Computed values

| Compound | Space group | Case | measured | Functional | Remark | Result |
|---|---|---|---|---|---|---|
| Cs2Ge3S8Zn | P2_1/c | - | volume = 27.55 Å³/atom (293 K, diffraction) | PBEsol | it relaxed far from the starting structure | atomic volume 28 Å³/atom |
| F12Na6Pt | P-1 | - | - | r²SCAN shifted to the HSE06 gap | - | refractive index at 33° from [001] at a wavelength of 589 nm 1.49; n(589 nm) at 37° from the a axis 1.69; RI at 589 nm (vibration direction 34° from b) 3.19 |
| stannite Cu2SiTe4Zn | - | (101) face, top layer a half layer of Zn, then Te, from the bulk band edges | - | HSE06 | - | conduction band minimum below the vacuum level 4.2 eV |
| orthorhombic TiSi (110) covered by pyrite-type PdAs2 (110) | - | - | - | r²SCAN+rVV10 | - | W_sep 2.02 J/m²; minimum atom–atom distance between film and substrate 2.35 Å; work function of the film minus that of the substrate 0.751 eV |
| HoNiSn | P-62m | - | - | r2SCAN | 4f levels left out | theoretical energy band gap 0.0 eV |
| La2MgPd3Sb4 | P-4m2 | - | - | r2SCAN | - | mean La Bader volume 24.1 Å^3; mean Mg Bader volume 6.5 Å^3; mean Pd Bader volume 22.5 Å^3; mean Sb Bader volume 28.7 Å^3 |
| Al2BiAs | I-42d | - | - | r²SCAN + spin-orbit coupling | The undoped crystal's own electrons and holes change the coefficient by 10 μV/K or more up to 10¹⁸ per cm³ at 900 K, and the second set's often at heavier doping and lower temperature too. Those values hang on the gap, and on giving electrons and holes the same relaxation time. r2SCAN usually makes a gap too narrow. HSE06 gives these bands a gap of 1.08 eV | thermopower of the undoped material at 600 K assuming DOS-proportional scattering -570 μV K⁻¹; thermopower of the undoped material at 900 K assuming DOS-proportional scattering -323 μV K⁻¹ |
| Ag2Al2Sr | I4/mmm | - | - | PET-MAD-S 1.6 (machine-learned potential) | - | formation enthalpy -0.3 eV/atom |
| CsSe4TlY2 | P-6m2 | (11-20) face, 6.2 Å film | - | HSEsol | - | conduction band minimum below the vacuum level 2.2 eV |
| Rb2AuBr | Cmcm | - | - | r²SCAN + spin-orbit coupling | - | SOC-induced valence-band spin splitting 0.00 meV; valence-band spin-splitting constant 0.00 eV Å; conduction-band spin splitting 0.00 meV; CB spin-splitting coefficient α 0.00 eV Å |
| Pb3Y | Pm-3m | - | - | r2SCAN | elastically unstable | elastic constant C11 52.4 GPa; elastic constant C12 56.0 GPa; elastic constant C44 18.9 GPa |
| Cs3Nd2PrTe6 | C2/m | - | - | r²SCAN+rVV10 shifted to the HSE06 gap | - | refractive index at 589 nm normal to the ab plane 2.64; refractive index n along [100] at λ = 589 nm 2.90; refractive index at 589 nm for light polarized along b 2.90 |